Calculated properties

According to r²SCAN+rVV10, the Ru(0001)/1L MoTe2 junction has a Wad (unrelaxed) of 1.625 J m⁻², an interface distance d of 2.497 angstrom, a contact work function of 5.186 eV and a VL shift on addition of the two-dimensional layer of -0.825 eV.

At the r²SCAN+rVV10 level, In3PS3 [Pmn2_1] (absolute temperature 600 K) shows a lattice contribution to the thermal conductivity along a within one grain of size 100 nm of 1.9 W/m·K, a b-axis lattice thermal conductivity of a single 100 nm grain of 0.64 W/m·K and a lattice thermal conductivity along the c axis within a single 100 nm grain of 0.83 W/m·K.

According to r2SCAN, VW2Mo2 [C2/m] has an Im ε_inter at ħω = 3 eV of 22 and an Im ε_inter at ħω = 5 eV of 21.

At the r²SCAN shifted to the HSE06 gap level, CaAg2ZrF8 [Pmmm] shows a photon energy at which the direct absorption coefficient reaches 1 μm⁻¹ of 5.20 eV, a calculated offset of the absorption onset above the band gap of 0.67 eV, a photon energy at which the direct absorption coefficient reaches 10 μm⁻¹ of 5.53 eV, a direct optical absorption coefficient α at λ = 589 nm of 0.00 per μm and a theoretical maximum power conversion efficiency of a 0.5 μm thick solar cell from direct absorption of 0.0 %.

According to M06-HF, β-SbO2 has a calculated minimum direct energy gap of 10.07 eV. Measurements on SbO2 (Pna21) find a band gap of 3.26 eV (powder, UV-vis absorption at room temperature).

At the r2SCAN level, Sc3Ru3AsP2 [P-62m] shows an Im ε_inter at ħω = 0.5 eV of 5.8, an Im ε_inter at ħω = 0.75 eV of 10, an Im ε_inter at ħω = 1 eV of 23, an Im ε_inter at ħω = 1.25 eV of 15, an Im ε_inter at ħω = 1.5 eV of 15 and an Im ε_inter at ħω = 2 eV of 20.

According to PET-OMat (a learned potential that was trained on PBE), at its own relaxed structure and not DFT's, alpha-TiPt has a mean atomic volume of 15.7 Å^3/atom. Experimentally, TiPt (Pm-3m) has a volume of 16.26 Å³/atom (diffraction).

At the r²SCAN+rVV10 level, C13H15BrF4N2 [Cc] shows an E above hull of 299 meV/atom, a cohesive energy per atom of 4.59 eV per atom and a mass density of 1.84 g/cm³.

At the r²SCAN+rVV10 level, RbNb4Br11 [Pmma] shows an elastic stiffness C11 of 82.0 GPa, an elastic stiffness C12 of 24.2 GPa, an elastic stiffness C13 of 15.4 GPa, an elastic stiffness C22 of 78.5 GPa, an elastic stiffness C23 of 9.1 GPa and an elastic stiffness C33 of 36.0 GPa.

At the r2SCAN level, Hf4Co3Rh [R-3m] shows a total DOS at the Fermi energy calculated with SOC of 0.37 per eV per atom and a cohesive energy per atom with spin-orbit coupling (SOC) of 5.94 eV per atom.

According to the study of adsorption in HSE06 (starting from r²SCAN+rVV10's structures), the (11-20) surface plane of CdGa4Sb4Se [R3m] (remark: at this coverage) has a DFT-HSE06 adsorption energy of atomic hydrogen of 0.81 eV.

At the r2SCAN level, TiMoP [P-62m] shows a Ti-site Vzz of -3.29 ×10²¹ V/m², a Ti-site field-gradient asymmetry parameter of 0.94, a magnitude of the Ti quadrupole coupling constant of 19.6 MHz, a Ti NQR frequency ν_NQR (highest line) of 3.81 MHz, a Mo-site Vzz of 3.82 ×10²¹ V/m² and a Mo-site field-gradient asymmetry parameter of 0.19.

According to HSE06, Li2(OH)I [Pnma] has an optical dielectric constant of 2.65, a refractive index n of 1.63, a refractive index anisotropy (Δn) of 0.058, a reflectivity below the band gap of 0.057 and an αel of 8.09 Å³ per formula unit.

At the r²SCAN+U+rVV10 level, CuAs2F8 [C2/m] shows a Cu-site Vzz of 16.4 ×10²¹ V/m², a Cu-site field-gradient asymmetry parameter of 0.36, a magnitude of the Cu quadrupole coupling constant of 87.5 MHz, a Cu NQR frequency ν_NQR (highest line) of 44.7 MHz, an As-site Vzz of -24.4 ×10²¹ V/m² and an As-site field-gradient asymmetry parameter of 0.38.

At the r²SCAN+D3(BJ)-ATM level, C6H4BrNO [P2_1/c] (at a pressure of 2 GPa) shows a CBM effective mass of 3.78 m₀.

According to r2SCAN, MgAs2Se4 [C2/m] has a G-modulus of 19.5 GPa, an E of 48.2 GPa, a negative ratio of transverse to axial strain of 0.23, a mass density of 4.92 g/cm³, a modulus of hydrostatic compression of 25.5 GPa and an elastic anisotropy index Aᵁ of 1.8.

According to r²SCAN+rVV10, rocksalt SrTe [Fm-3m] has an n-type DOS effective mass of 0.91 m₀, a NC (300 K) of 2.2e+19 per cm³, a splitting between the lowest and second-lowest conduction bands of 2.44 eV, a valence-band hole effective mass of 0.65 m₀, a density of states effective mass of holes of 1.3 m₀ and a valence band effective density of states Nv at room temperature of 3.8e+19 per cm³.

According to r2SCAN, Nb6RhPt5 [Immm] has a mean atomic volume of 16.1 Å^3/atom.

According to rMS-RPBEl, ScInS2 [P63/mmc] has a CBM effective mass of 0.42 m₀.

At the r²SCAN+SOC level, RbNbO3 [P4mm] shows a spin-splitting energy ΔE (VB) of 0.00 meV and a spin-orbit-induced spin splitting in the conduction band of 0.00 meV.

At the r²SCAN+SOC level, Ca2Zn2As3 [C2/m] (remark: The undoped crystal's own electrons and holes change the coefficient by 10 μV/K or more up to 10¹⁸ per cm³ at 600 K and up to 10¹⁹ at 900 K, and the second set's often at heavier doping and lower temperature too. Those values hang on the gap, and on giving electrons and holes the same relaxation time. r2SCAN usually makes a gap too narrow. HSE06 gives these bands a gap of 0.80 eV) shows a σ/τ (undoped, 300 K) of 0.00022 ×10¹⁸ per Ω m s, a σ/τ (undoped, 600 K) of 0.067 ×10¹⁸ per Ω m s and a σ/τ (undoped, 900 K) of 0.53 ×10¹⁸ per Ω m s.

At the LDA level, CrCoSi [P63/mmc] (remark: doubtful) shows an E_f of -0.35 eV per atom.

According to HISS, BaPt2P2 [I4/mmm] has a DOS within ~0.4 eV of EF of 0.264 states/eV per atom.

At the r2SCAN level, ThSi2 [P6/mmm] shows a ratio of absorption cross-section to particle volume for a small sphere suspended in water at wavelengths of 400 to 700 nm of 14 μm²/μm³ and a ratio of absorption cross-section to particle volume for a small sphere suspended in water at wavelengths of 700 to 1350 nm of 3.8 μm²/μm³.

At the r2SCAN level, GeNbO [Cmcm] shows a mean atomic volume of 14.2 Å^3/atom.

At the r²SCAN+rVV10 shifted to the HSE06 gap level, Rb2NaPaTe4 [P2/m] shows a calculated offset of the absorption onset above the band gap of 0.20 eV, a photon energy at which the direct absorption coefficient reaches 10 μm⁻¹ of 2.06 eV, a direct optical absorption coefficient α at λ = 589 nm of 9.5 per μm and a theoretical maximum power conversion efficiency of a 0.5 μm thick solar cell from direct absorption of 23.5 %.

According to r²SCAN+rVV10, amorphous Sb33Ge7S50Se10 (remark: a learned potential made the glass) has a ρ of 4.02 g/cm³.

At the r²SCAN+rVV10 level, TlSn2Cl5 [I4/mcm] shows an n-type DOS effective mass of 1.6 m₀, a NC (300 K) of 5.2e+19 per cm³, a splitting between the lowest and second-lowest conduction bands of 0.33 eV, a valence-band hole effective mass of 1.9 m₀, a density of states effective mass of holes of 5.0 m₀ and a valence band effective density of states Nv at room temperature of 2.8e+20 per cm³.

At the r²SCAN+rVV10 level, TiSe2 [P-3c1] shows a ρλ product along the least favorable axis of 789 ×10⁻¹⁶ Ω m².

At the HSE06 level, KNa2NpCl6 [R3] shows a calculated electronic band gap of 3.85 eV.

At the r²SCAN+U level, MgMnP2O7 [P21/c] shows an electron m* at 19° relative to [101] of 0.49 m₀, an electron effective mass along the b axis of 0.50 m₀ and an electron m* at 3° relative to [10−1] of 0.53 m₀.

At the r²SCAN+SOC level, conduction electrons in NaBeB3O6 [Pna2_1] shows a thermopower S with 1e+18 carriers/cm³ at 900 K of -572 uV/K, a thermopower S with 1e+19 carriers/cm³ at 900 K of -375 uV/K and a thermopower S with 1e+20 carriers/cm³ at 900 K of -187 uV/K.